revPBE+D3(BJ) predicts that rhombohedral InNaO2 in R-3m has an average volume per atom of 15.4 A^3/atom.

r2SCAN+rVV10 gives beta-As2Te3 in R-3m an average volume per atom of 28.3 A^3/atom. In experiments on As2Te3 (C2/m), the volume is 28.47 Å³/atom (diffraction).

r²SCAN gives tetragonal ordered Mg0.5Zn0.5O in I-42d an average volume per atom of 11.8 A^3/atom.

PBE gives TaCo2Ag in P4/mmm an average volume per atom of 13.6 A^3/atom.